[measured] U3C4N6O10 (Cmce, 92 atoms per cell, 298 K, diffraction): cell volume = 1434 Å³, or 15.59 Å³ per atom
[measured] CsTmZnTe3 (Cmcm, Z = 4, 153 K, diffraction): cell volume = 836.6 Å³, or 34.86 Å³ per atom
[measured] SnTe (rock salt, Fm-3m, Z = 4, powder X-ray diffraction): cell volume = 252.6 Å³, or 31.57 Å³ per atom
[measured] Cs2KSmCl6 (elpasolite (cubic K2NaAlF6 type), Fm-3m, 40 atoms per cell, powder X-ray diffraction): cell volume = 1410 Å³, or 35.25 Å³ per atom
[measured] HfCl4 (P2/c, Z = 2, diffraction): cell volume = 273.5 Å³, or 27.35 Å³ per atom
[measured] RhSc (CsCl type, Pm-3m, 2 atoms per cell): cell volume = 32.95 Å³, or 16.48 Å³ per atom
[measured] Nb5Cu4Si4 (I4/m, 26 atoms per cell, diffraction): cell volume = 373.9 Å³, or 14.38 Å³ per atom
[measured] Ag (P63/mmc, 4 atoms per cell, diffraction): cell volume = 72.14 Å³, or 18.04 Å³ per atom